trigonal thallium hexafluorogermanate (space group #164) by r2SCAN meta-GGA → electron effective mass 0.56 m_0
Zn3SeS2 (space group Cc), interstitial S by r2SCAN with HSE06 band edges → number of unpaired spins in charge state +1 1, number of unpaired spins in charge state 0 0.00, number of unpaired spins in charge state -2 0.00
VTcTe (space group F-43m) by HSE06, on the structure from r2SCAN+rVV10 → ε_∞ (HSE06) 24.01
trigonal VTi4B4C3 (space group #164) by r2SCAN meta-GGA → r2SCAN electron-phonon resistivity at 300 K in the lowest-resistivity direction 15.74 uOhm cm, ratio of the largest to the smallest principal resistivity calculated with r2SCAN 1.58, r2SCAN electron-phonon resistivity at 77 K in the Ziman approximation 1.03 uOhm cm, temperature coefficient of the phonon-limited resistivity at 300 K in r2SCAN 0.493 % per K, Drude relaxation time at 300 K (r2SCAN) 12.5 fs, plasma energy ħω_p (r2SCAN) 4.34 eV
orthorhombic Th2Se5 (space group #60) by r2SCAN meta-GGA → enthalpy of formation -1.8 eV per atom
orthorhombic SnGa5Rh6 (space group #65) by r2SCAN meta-GGA → mean Bader charge on rhodium atoms -0.66 e, mean Bader charge on gallium atoms 0.64 e, mean Bader charge on tin atoms 0.78 e
NaBaH2F (space group Pnma) by r2SCAN meta-GGA → shear modulus G 17 GPa, Young modulus 42 GPa
cubic GaAgPtMg (space group #216), In-on-Mg substitution (InMg), 1 in every 8 substituted by r2SCAN+SOC (remark: doubtful: it includes the strain energy of another functional's geometry) → energy of substitution 0.9 eV
rhombohedral Ga4Ir2Sc (space group #166), (0001) facet, film 6.9 angstroms in thickness by TASK (remark: doubtful) → electron work function 4.2 eV
tetragonal BiCu2Ca2Sb (space group #115), periodic 1/1 multilayer by HSE06 hybrid DFT (remark: doubtful: it includes the strain energy of another functional's geometry) → enthalpy of formation -0.7 eV per atom
monoclinic K5IO6 (space group #12) by r2SCAN meta-GGA → cell volume per atom 17 Å^3/atom
tetragonal GaNi15Ti4 (space group #123) by r2SCAN meta-GGA → partial DOS of Ti 3d states at E_F per eV and Ti atom 0.092, partial DOS of Ni 3d states at E_F per eV and Ni atom 0.30, partial DOS of Ga 4s states at E_F per eV and Ga atom 0.015, partial DOS of Ga 4p states at E_F per eV and Ga atom 0.078
orthorhombic IrNbTa6 (space group #65) by r2SCAN meta-GGA → electronic density of states N(E_F) with SO coupling 0.93 per eV per atom, E_coh with spin-orbit coupling 7.47 eV per atom
rhombohedral BiPd3Sr2 (space group #166) by r2SCAN meta-GGA → bare plasma frequency ω_pl 4.28 eV, Fermi-surface rms average of v_F 6.83 ×10⁵ m/s, electrical resistivity times electron MFP 19.5 ×10⁻¹⁶ Ω m², minimum unscreened plasma frequency 3.57 eV, ω_p,max 5.44 eV, product of bulk resistivity and mean free path (ρ_0λ) along the optimal axis 13.2 ×10⁻¹⁶ Ω m²
triclinic BGGSe (space group #1), evaluated at temperature T = 300 K by r2SCAN+rVV10 → lattice thermal conductivity 0.80 W/(m·K), κ_lat without phonon-isotope scattering 0.82 W/(m·K), lattice thermal conductivity at a grain size of 100 nm 0.67 W/(m·K), lattice thermal diffusivity 0.54 mm²/s, isochoric volumetric heat capacity 1.48 MJ/(m³ K), heat-capacity-weighted mean anharmonic linewidth relative to frequency (%) 2.5; vs experimental value: BaGa2GeSe6 (R3): thermal conductivity 0.63 W/(m K) (in the basal plane, 298 K)
monoclinic Ni2MgAs2 (space group #12) by r2SCAN meta-GGA → absorption cross section per particle volume (C_abs/V) for a small sphere immersed in water, 400 to 700 nm 17 μm²/μm³, absorption cross section per particle volume (C_abs/V) for a small sphere immersed in water, 700 to 1350 nm 6.5 μm²/μm³